Measured properties

Experiment gives Bi2Se3 (R-3m, rhombohedral tetradymite, in the basal plane) an electron mass of 0.12 m_e.
Experiments find that InAs0.37Sb0.63 (F-43m, 4.2 K) has an electron mass of 0.0082 m_e.